Formula & Symmetry & Case & Theory & Remark & Computed minimum direct energy gap [eV] & measured \\
\hline
ICl$_3$ & No. 2 & - & vdW-DF-cx & - & 1.713 & - \\
NaIn2GaI4 & P2/m & -1.5% uniaxial strain along [001] & TM & doubtful: the differences between the cells may be largely numerical noise or rounding & 1.170 & - \\
Mg3ZnS4 & R-3m & on the lattice of Mg3ZnSe4 & TASK & - & 3.453 & - \\
Fe2Al3Ga & C2 & +0.5% biaxial strain in the (001) plane & DFT (PBEsol) & - & 0.631 & - \\
MgSrO$_4$ & No. 5 & under biaxial strain of +0.5% in the (100) plane & WC & - & 3.255 & - \\
B$_7$N$_5$As$_2$ & No. 119 & - & GFN1-xTB (tight binding) & - & 3.135 & - \\
MgGeN$_2$ & No. 122 & - & DFT (PBEsol) & - & 2.596 & MgGeN2 (Pna21): band gap = 4.28 eV (film, optical transmittance) \\
Sc$_2$AgAsSe$_2$ & No. 119 & same cell size and shape as AgGa$_2$AsSe$_2$ & vdW-DF-C09 & - & 1.219 & - \\
Sr2AuO2F & R-3m & - & r2SCANh & - & 3.723 & - \\
InBiO$_3$ & No. 33 & - & HSE06 hybrid DFT & - & 4.365 & - \\
InAuBrI$_3$ & No. 1 & same cell size and shape as AuGaBrI$_3$ & vdW-DF2 & doubtful: this method may have relaxed the cell to another structure than the given one & 1.591 & - \\
C$_4$H$_5$N$_3$O$_2$ & No. 1 & - & rVV10 & - & 2.012 & - \\